Calculated properties

## apatite-type Pb5(PO4)3I
r²SCAN results
hull distance: 19 meV atom⁻¹
cohesive energy of the solid: 4.80 eV atom⁻¹
ρ: 7.11 g cm⁻³
heat of formation with spin-orbit effects included: -1.878 eV atom⁻¹

## Co3PdPt12 (space group P4/mmm)
r²SCAN results
avg. Bader vol. (Co): 9.7 Å^3
avg. Bader vol. (Pd): 13.6 Å^3
avg. Bader vol. (Pt): 16.0 Å^3

## CsK2AsO4 (space group I-42m), at 10 GPa
PBEsol results
remark: without LO-TO splitting
highest Γ-point phonon frequency: 816 cm⁻¹

## HfTi3As2 (space group I4mm), (112) slab
r²SCAN results
surface energy per unit area: 1.67 J m-2

## ZrTeSe (space group C2/m)
r²SCAN+rVV10 results
colour parameter L*: 70
CIE 1976 a* coordinate: 3
b* value: 23
chroma C*: 23

## MgCdZn2Se4 (space group I-42m)
CAM-B3LYP results
VRH shear modulus G: 24.98 GPa
Young's modulus (Voigt–Reuss–Hill average): 65.48 GPa
C11: 77.21 GPa
C12: 46.87 GPa
C13: 47.23 GPa
C33: 81.16 GPa

## zinc-blende BP (space group F-43m)
r²SCAN results
static dielectric constant: 8.8
measured: static permittivity = 11

## AgZnGaSe3 (space group Cm)
r²SCAN+rVV10 and r²SCAN results
stiffness matrix element C46: -7.5 GPa

## LiSr3SbO6 (space group R-3c), holes in the valence band
r²SCAN + spin-orbit coupling results
maximum power factor per unit relaxation time (PF/τ) at 300 K: 15 ×10¹⁰ W/(m K² s)
maximum power factor per unit relaxation time (PF/τ) at 600 K: 25 ×10¹⁰ W/(m K² s)
maximum power factor per unit relaxation time (PF/τ) at 900 K: 28 ×10¹⁰ W/(m K² s)

## Cs4PaU3S12 (space group Im-3m)
r²SCAN+rVV10 results
cell volume per atom: 28.6 Å^3/atom

## MgB2C2 (space group Pnnm), 300 K
r²SCAN results
κ_lat (a axis): 53 W m-1 K-1
κ_ph ∥ b: 12 W m-1 K-1
lattice thermal conductivity along the c axis: 82 W m-1 K-1

## Na2TlRuCl8 (space group P2/m)
r²SCAN+rVV10 results
magnetic moment per atom: 0.00 μ_B/atom